- Zr₃YAs₄ (space group Pm3̄m): the learned potential PET-MAD, at its own relaxed structure and not DFT's MLIP-relaxed volume 21.33 Å³ per atom, ML-potential energy of formation for structures optimised with the same potential -1.392 eV/atom, ΔE_MLIP vs. competing phases (all phases MLIP-relaxed) 67 meV atom⁻¹
- Ga₂BaBr₄ (space group Pmmn): the learned potential PET-MAD, at its own relaxed structure and not DFT's MLIP-relaxed volume 32.83 Å³ per atom, ML-potential energy of formation for structures optimised with the same potential -1.359 eV/atom, ΔE_MLIP vs. competing phases (all phases MLIP-relaxed) 104 meV atom⁻¹
- Pd₂Sr₂GeP (space group P6̄m2): the learned potential PET-MAD, at its own relaxed structure and not DFT's MLIP-relaxed volume 23.36 Å³ per atom, ML-potential energy of formation for structures optimised with the same potential -0.947 eV/atom, ΔE_MLIP vs. competing phases (all phases MLIP-relaxed) 16 meV atom⁻¹
- PdCdTe (space group P4/nmm): the learned potential PET-MAD, at its own relaxed structure and not DFT's MLIP-relaxed volume 22.14 Å³ per atom, ML-potential energy of formation for structures optimised with the same potential -0.333 eV/atom, ΔE_MLIP vs. competing phases (all phases MLIP-relaxed) 161 meV atom⁻¹
- Bi₃Pd₃Cs (space group P6₃/m): the learned potential PET-MAD, at its own relaxed structure and not DFT's MLIP-relaxed volume 31.19 Å³ per atom, ML-potential energy of formation for structures optimised with the same potential -0.338 eV/atom, ΔE_MLIP vs. competing phases (all phases MLIP-relaxed) 42 meV atom⁻¹
- DyTeS (space group P3̄m1): the learned potential PET-OMat, at its own relaxed structure and not DFT's MLIP-relaxed volume 30.09 Å³ per atom, ML-potential energy of formation for structures optimised with the same potential -1.445 eV/atom, ΔE_MLIP vs. competing phases (all phases MLIP-relaxed) 120 meV atom⁻¹
- PbPa (space group Fm3̄m): the learned potential PET-MAD, at its own relaxed structure and not DFT's MLIP-relaxed volume 30.11 Å³ per atom, ML-potential energy of formation for structures optimised with the same potential 0.076 eV/atom, ΔE_MLIP vs. competing phases (all phases MLIP-relaxed) 301 meV atom⁻¹
- Hf₂Te (space group P6₃/mmc): the learned potential PET-MAD, at its own relaxed structure and not DFT's MLIP-relaxed volume 23.35 Å³ per atom, ML-potential energy of formation for structures optimised with the same potential -0.523 eV/atom, ΔE_MLIP vs. competing phases (all phases MLIP-relaxed) 60 meV atom⁻¹
- CrBiO₃ (space group Cc): the learned potential PET-OMATPES, at its own relaxed structure and not DFT's MLIP-relaxed volume 12.56 Å³ per atom, ML-potential energy of formation for structures optimised with the same potential -1.750 eV/atom, ΔE_MLIP vs. competing phases (all phases MLIP-relaxed) 140 meV atom⁻¹; vs experiment: CrBiO3 (C2/c): volume 11.78 Å³/atom (7 K, diffraction)
- Tc₂Th (space group Fd3̄m): the learned potential PET-MAD, at its own relaxed structure and not DFT's MLIP-relaxed volume 19.50 Å³ per atom, ML-potential energy of formation for structures optimised with the same potential -0.098 eV/atom, ΔE_MLIP vs. competing phases (all phases MLIP-relaxed) 41 meV atom⁻¹
- BiTlHgUN (space group P4/nmm): the learned potential PET-OMATPES, at its own relaxed structure and not DFT's MLIP-relaxed volume 26.07 Å³ per atom, ML-potential energy of formation for structures optimised with the same potential -0.652 eV/atom, ΔE_MLIP vs. competing phases (all phases MLIP-relaxed) 77 meV atom⁻¹
- Co₂LiTeO₆ (space group R3): the learned potential PET-OMATPES, at its own relaxed structure and not DFT's MLIP-relaxed volume 9.98 Å³ per atom, ML-potential energy of formation for structures optimised with the same potential -1.407 eV/atom, ΔE_MLIP vs. competing phases (all phases MLIP-relaxed) 8 meV atom⁻¹
- Ba2Be3O5 (space group P-421m): the learned potential PET-MAD, at its own relaxed structure and not DFT's MLIP-relaxed volume 13.93 Å³ per atom, ML-potential energy of formation for structures optimised with the same potential -2.714 eV/atom, ΔE_MLIP vs. competing phases (all phases MLIP-relaxed) 211 meV atom⁻¹
- TcGe (space group P2₁3): the learned potential PET-MAD, at its own relaxed structure and not DFT's MLIP-relaxed volume 14.71 Å³ per atom, ML-potential energy of formation for structures optimised with the same potential -0.139 eV/atom, ΔE_MLIP vs. competing phases (all phases MLIP-relaxed) 43 meV atom⁻¹
- WCr₃O₈ (space group Immm): the learned potential PET-OMATPES, at its own relaxed structure and not DFT's MLIP-relaxed volume 10.15 Å³ per atom, ML-potential energy of formation for structures optimised with the same potential -2.349 eV/atom, ΔE_MLIP vs. competing phases (all phases MLIP-relaxed) 3 meV atom⁻¹
- TcMo₂B₄C (space group P6̄m2): the learned potential PET-MAD, at its own relaxed structure and not DFT's MLIP-relaxed volume 9.54 Å³ per atom, ML-potential energy of formation for structures optimised with the same potential -0.356 eV/atom, ΔE_MLIP vs. competing phases (all phases MLIP-relaxed) 93 meV atom⁻¹
- Tl2IF (space group P63/mmc): the learned potential PET-MAD, at its own relaxed structure and not DFT's MLIP-relaxed volume 30.20 Å³ per atom, ML-potential energy of formation for structures optimised with the same potential -1.282 eV/atom, ΔE_MLIP vs. competing phases (all phases MLIP-relaxed) 57 meV atom⁻¹
- Ta₂BSe₂ (space group P3̄m1): the learned potential PET-MAD, at its own relaxed structure and not DFT's MLIP-relaxed volume 18.24 Å³ per atom, ML-potential energy of formation for structures optimised with the same potential -0.914 eV/atom, ΔE_MLIP vs. competing phases (all phases MLIP-relaxed) 0.0 meV atom⁻¹
- HfMnAg₂S₄ (space group Pm): the learned potential PET-OMATPES, at its own relaxed structure and not DFT's MLIP-relaxed volume 20.66 Å³ per atom, ML-potential energy of formation for structures optimised with the same potential -0.988 eV/atom, ΔE_MLIP vs. competing phases (all phases MLIP-relaxed) 7 meV atom⁻¹
- InCoBa₂O₅ (space group Imma): the learned potential PET-OMATPES, at its own relaxed structure and not DFT's MLIP-relaxed volume 15.66 Å³ per atom, ML-potential energy of formation for structures optimised with the same potential -2.230 eV/atom, ΔE_MLIP vs. competing phases (all phases MLIP-relaxed) -31 meV atom⁻¹
- V3AsTe3 (space group P63/m): the learned potential PET-OMATPES, at its own relaxed structure and not DFT's MLIP-relaxed volume 25.21 Å³ per atom, ML-potential energy of formation for structures optimised with the same potential -0.572 eV/atom, ΔE_MLIP vs. competing phases (all phases MLIP-relaxed) 27 meV atom⁻¹
- CeFeOsB6 (space group Imm2): the learned potential PET-OMATPES, at its own relaxed structure and not DFT's MLIP-relaxed volume 9.59 Å³ per atom, ML-potential energy of formation for structures optimised with the same potential -0.442 eV/atom, ΔE_MLIP vs. competing phases (all phases MLIP-relaxed) 74 meV atom⁻¹
- TcTi₂ (space group I4/mmm): the learned potential PET-MAD, at its own relaxed structure and not DFT's MLIP-relaxed volume 15.83 Å³ per atom, ML-potential energy of formation for structures optimised with the same potential -0.463 eV/atom, ΔE_MLIP vs. competing phases (all phases MLIP-relaxed) -20 meV atom⁻¹
- MoSi₃ (space group Pm3̄n): the learned potential PET-MAD, at its own relaxed structure and not DFT's MLIP-relaxed volume 13.55 Å³ per atom, ML-potential energy of formation for structures optimised with the same potential 0.099 eV/atom, ΔE_MLIP vs. competing phases (all phases MLIP-relaxed) 449 meV atom⁻¹
- Cu₂AsTe₃ (space group R3̄): the learned potential PET-MAD, at its own relaxed structure and not DFT's MLIP-relaxed volume 22.94 Å³ per atom, ML-potential energy of formation for structures optimised with the same potential 0.073 eV/atom, ΔE_MLIP vs. competing phases (all phases MLIP-relaxed) 140 meV atom⁻¹
- PtBe3 (space group Pm-3n): the learned potential PET-MAD, at its own relaxed structure and not DFT's MLIP-relaxed volume 10.10 Å³ per atom, ML-potential energy of formation for structures optimised with the same potential -0.448 eV/atom, ΔE_MLIP vs. competing phases (all phases MLIP-relaxed) 121 meV atom⁻¹
- Zr2NbCN2 (space group I4/mmm): the learned potential PET-MAD, at its own relaxed structure and not DFT's MLIP-relaxed volume 11.98 Å³ per atom, ML-potential energy of formation for structures optimised with the same potential -1.497 eV/atom, ΔE_MLIP vs. competing phases (all phases MLIP-relaxed) 15 meV atom⁻¹
- AuBaSbF (space group P4/nmm): the learned potential PET-MAD, at its own relaxed structure and not DFT's MLIP-relaxed volume 23.89 Å³ per atom, ML-potential energy of formation for structures optimised with the same potential -1.925 eV/atom, ΔE_MLIP vs. competing phases (all phases MLIP-relaxed) 79 meV atom⁻¹